DFT results

At the r²SCAN level, MnNi4Pt (space group Cmmm) shows a V/N of 11.9 Å³ per atom.

In experiments on SnCoLi2S4 (Pc), the volume is 21.15 Å³/atom (296 K, diffraction). At the r²SCAN level, SnCoLi2S4 (space group I-42m) shows a V/N of 20.9 Å³ per atom.

In experiments on ZnS (4-layer polytype, P63mc), the volume is 19.81 Å³/atom (diffraction). According to BEEF-vdW, ZnS (space group P4_2/mnm) has a V/N of 21.6 Å³ per atom.

According to r2SCAN0, MgBa2F6 (space group P-3m1) has a V/N of 14.1 Å³ per atom.